L12 ZrRh3; r²SCANh; volume 15.0 Å³/atom; vs experiment: volume 15.06 Å³/atom (diffraction)
Zr2TaGa2 [P4/mbm]; r2SCAN; nearest neighbours (Ga–Ga) 2.52 Å; nearest neighbours (Zr–Ga) 2.71 Å; nearest neighbours (Ta–Ga) 2.81 Å
β-Ga2O3–β-AlGaO3 heterointerface on β-Al0.5Ga1.5O3(010); a dielectric-dependent hybrid with spin–orbit coupling (remark: this method failed a lab check: barrier for holes); hole barrier from the first layer into the second -9.52e-05 eV
La2Ir4SnGe3 [P-4m2, tetragonal]; r2SCAN; colour CIELAB (L*) 75; colour CIELAB (a*) -3; colour CIELAB (b*) 6; colour CIELAB (C*) 6
Sc3SbBi2 [P-3m1, trigonal]; HSE06; lowest optical phonon at the zone centre (negative if imaginary) 73.95 cm⁻¹
Ca2FeNi3As4 [P-4m2]; r2SCAN; mean Bader basin volume (Ca) 13.1 Å³; mean Bader basin volume (Fe) 13.3 Å³; mean Bader basin volume (Ni) 14.0 Å³; mean Bader basin volume (As) 20.9 Å³
La2Ru2Ir3B4 [Fmmm, orthorhombic]; r2SCAN; volume 14.4 Å³/atom
TiAlGe [Cmcm, orthorhombic]; r2SCAN; resistivity times mean free path along worst axis 23.9 ×10⁻¹⁶ Ω m²
CrB-type ScGa (001) surface, outermost layer ScGa, subsurface ScGa; r2SCAN; work function 3.72 eV
Ag2ClF2 [Fddd, orthorhombic]; r²SCAN shifted to the HSE06 gap; refractive index at 589 nm (along a) 1.35; refractive index at 589 nm (along b) 1.85; refractive index at 589 nm (along c) 1.57
LaMgSn [P4/nmm, tetragonal]; r2SCAN; net magnetic moment 0.28 μB/atom
KLi6TaO6 [R-3m, rhombohedral], electron carriers; HSE06 with spin–orbit coupling; Seebeck coefficient at 300 K (doping 1e+18 per cm³) -716 μV/K; Seebeck coefficient at 300 K (doping 1e+19 per cm³) -518 μV/K; Seebeck coefficient at 300 K (doping 1e+20 per cm³) -322 μV/K; Seebeck coefficient at 300 K (doping 1e+21 per cm³) -138 μV/K